DFT results

rock salt BiTb by PBEsol, at 300 K with vibrations => finite-temperature volume V at 300 K (DFT-PBEsol, vibrations included) 30.78 Å3/atom [experiment: volume = 30.96 Å³/atom (diffraction)]